The electron affinity of radon (Rn) is not positive, as its atom forms no stable anion. What is the electron affinity of thorium (Th)? It is 59 kJ/mol. Uranium (U) has an electron affinity of 30 kJ/mol.